First-principles data

## CeNiAlSi3 in #63
DFT (LDA) results
remark: doubtful: it includes the strain energy of another functional's geometry
formation energy per atom: -0.54 eV atom⁻¹

## Ti2CrCN2 in Immm
MS-B86bl results
remark: doubtful: it includes the strain energy of another functional's geometry
formation energy per atom: -1.04 eV atom⁻¹

## Ta2MoWN2 in #99, 1/1 superlattice
DFT (LDA) results
remark: doubtful: it includes the strain energy of another functional's geometry
formation energy per atom: -1.01 eV atom⁻¹

## Cr3Si in #223
DFT-HSE06 results
formation energy per atom: 0.45 eV atom⁻¹
experiment: formation enthalpy -33 kcal/mol (298 K)

## BaPdAlSi2 in I4mm
optB88-vdW results
formation energy per atom: -0.45 eV atom⁻¹

## RbSb in #19
DFT-PBE results
formation energy per atom: -0.43 eV atom⁻¹
experiment: formation enthalpy -100 kJ/mol (298.15 K, National Bureau of Standards selected value)

## Ca2MgAg4Ga3 in #115
DFT-PBEsol results
formation energy per atom: -0.30 eV atom⁻¹

## Y3Cu2Ga4 in #12
DFT-r2SCAN results
formation energy per atom: -0.64 eV atom⁻¹

## Nb2VMoSe6 in P6322
DFT-r2SCAN results
formation energy per atom: -0.97 eV atom⁻¹

## Au2ZrAl in #123
optB88-vdW results
remark: doubtful: it includes the strain energy of another functional's geometry
formation energy per atom: -0.51 eV atom⁻¹

## MgGa2SnO6 in #164
rVV10 results
formation energy per atom: -2.02 eV atom⁻¹

## orthorhombic CaH2
rev-vdW-DF2 results
formation energy per atom: -0.65 eV atom⁻¹
experiment: formation enthalpy -192.5 kJ/mol (298 K)

## UGe2 in Cmmm
DFT-r2SCAN results
formation energy per atom: -0.40 eV atom⁻¹
experiment: formation enthalpy -20.9 kcal/mol (298 K)

## ScHfZr6 in #187
RPA@r2SCAN results
formation energy per atom: -0.01 eV atom⁻¹

## VMoO5 in P4/n
r2SCAN+U results
formation energy per atom: -2.15 eV atom⁻¹

## Tl2InGaSe4 in #82
r2SCAN+rVV10 results
formation energy per atom: -0.61 eV atom⁻¹

## MoOF2 in #71
r2SCAN+U+rVV10 results
formation energy per atom: -2.41 eV atom⁻¹

## Ni2ZnAs2 in P3m1
r2SCAN+rVV10 results
formation energy per atom: -0.12 eV atom⁻¹

## AcLuTe3 in #63
DFT-r2SCAN results
formation energy per atom: -1.76 eV atom⁻¹

## GdCdSn2 in P4/mmm
DFT-r2SCAN results
formation energy per atom: -0.46 eV atom⁻¹

## Rh5Ge3 in #65
DFT-PBEsol results
formation energy per atom: -0.46 eV atom⁻¹

## Ga3AlSbAs3 in #160
DFT-HSE06 results
formation energy per atom: -0.40 eV atom⁻¹

## 2H-SrNiO3
r2SCAN+U results
formation energy per atom: -1.85 eV atom⁻¹

## Zn4TaPN6 in #8
DFT-PBEsol results
formation energy per atom: -0.52 eV atom⁻¹

## Zn2STe in I-42d
DFT-HSE06 results
formation energy per atom: -0.74 eV atom⁻¹

## Ca3RhZn in #59
DFT-r2SCAN results
formation energy per atom: -0.31 eV atom⁻¹

## TiIn3 in #139
DFT-r2SCAN results
formation energy per atom: -0.13 eV atom⁻¹

## RuSb4 in C2/m
DFT-r2SCAN results
formation energy per atom: -0.12 eV atom⁻¹

## Y2MnRu3 in #166
DFT-r2SCAN results
formation energy per atom: -0.31 eV atom⁻¹

## Pt8Sn in I4/mmm
r2SCAN+rVV10 results
formation energy per atom: -0.18 eV atom⁻¹

## BaWN3 in #14
DFT-r2SCAN results
formation energy per atom: -0.79 eV atom⁻¹

## C10H8Cl2I2N2Pt in #15
r2SCAN+rVV10 results
formation energy per atom: -0.06 eV atom⁻¹